formula; space group; case; method; V/N [Å³ per atom]; experimental value
Ba2SBr2; R-3m; -; rev-vdW-DF2; 37.4; -
Pb5S2Se2Te; C2/m, #12; uniaxial [010] strain of -1.5%; DFT-r2SCAN; 29.1; -
TaIrSi; Pnma, #62; -; DFT-r2SCAN; 14.7; volume = 14.64 Å³/atom (diffraction)
CeBr3; P63/m; -; MS0; 31.2; -
IrGa2; Fm-3m, #225; -; N12-SX; 17.0; IrGa2 (Cmcm): volume = 15.32 Å³/atom (diffraction)
SnFe3Ge2; P6/mmm; -1.5% uniaxial strain along [11-20]; DFT-PBEsol; 14.5; -
MgGaAlF6; P312, #149; -; DFT-r2SCAN; 14.1; -
KAcSeTe; R3m, #160; -; BEEF-vdW; 39.1; -
Tl3AsSe3; R3m, #160; -; LAK; 33.3; volume = 28.50 Å³/atom (diffraction)
KGaTe2; I-42d, #122; -; r2SCANh; 36.3; -
TiO; Pm-3m, #221; -; DFT-r2SCAN; 11.1; TiO (Fm-3m): volume = 9.11 Å³/atom (diffraction)
V6GaGe; Pm-3, #200; -; DFT-r2SCAN; 13.6; -
Zn(Cr0.75Fe0.25)2O4; Fd-3m, #227; disordered solid solution; r2SCAN+U; 10.4; -
Sc5Ag4Cd; P4/mmm, #123; -; DFT-r2SCAN; 20.3; -
CuSi3; P-3m1, #164; -; DFT-r2SCAN; 17.8; -
Cr4GeSe8; F-43m; -; DFT-r2SCAN; 22.2; -
KV(SO4)2; C2/m, #12; -; r2SCAN+U; 13.8; -
Rb3TlCl4; I4/mmm; -; r2SCAN+SOC; 35.3; -
CsLiHgSe2; I-4m2; -; MS1; 29.4; -
In2AgAu3Sn3; P3m1; -; DFT-r2SCAN; 23.6; -
KRb2TlCl6; R-3; -; HISS; 32.9; -
C8H14O4; P21/c, #14; -; r2SCAN+rVV10; 7.9; -
CsSrGaF6; P312; -; DFT-r2SCAN; 20.8; -
SrCdIn2Ge; I4mm, #107; -; DFT-r2SCAN; 26.6; -